Calculations on monoclinic sodium triborate [P21/c, no. 14] with LDA yield a volume of 10.6 Å³/atom. As measured, it has a volume of 11.12 Å³/atom (diffraction).
With r2SCAN+U, we obtain for rhombohedral TlIn2NpBr6 [R3, no. 146] a volume of 39.9 Å³/atom.
Calculations on r-boron nitride [R3m, no. 160] with GFN1-xTB (tight binding) yield a volume of 9.2 Å³/atom. When BN (F-43m) is measured, the volume is 5.91 Å³/atom (diffraction).
With r²SCAN, we obtain for tetragonal Pa3Pu2O9 [I-4m2, no. 119] a volume of 14.5 Å³/atom.